{"formula": "KMgP", "sg": "P4/nmm, #129", "xc": "HSE06", "calculated minimum direct band gap [eV]": 2.54, "ρ [g/cm³]": 2.09, "energy relative to competing phases [meV atom⁻¹]": -164}
{"formula": "Rb2LiYF6", "sg": "Fm-3m", "xc": "r2SCAN", "calculated minimum direct band gap [eV]": 8.10}
{"formula": "BrCl2I", "sg": "P-1, #2", "xc": "HSE06", "calculated minimum direct band gap [eV]": 2.39}
{"formula": "Cl3S", "sg": "P-1, #2", "xc": "r²SCAN+D4", "calculated minimum direct band gap [eV]": 1.85}
{"formula": "HgLi2O4Pd2", "sg": "C2/m, #12", "xc": "r2SCAN", "calculated minimum direct band gap [eV]": 1.33}
{"formula": "B2CoO6Sr", "sg": "R-3, #148", "xc": "r²SCAN+U", "calculated minimum direct band gap [eV]": 1.72}
{"formula": "CO4Si", "sg": "I-4, #82", "xc": "r2SCAN", "calculated minimum direct band gap [eV]": 8.24}
{"formula": "stannic iodate", "sg": "P-1, #2", "xc": "HSE06", "calculated minimum direct band gap [eV]": 4.39, "experimental value": "band gap = 3.96 eV"}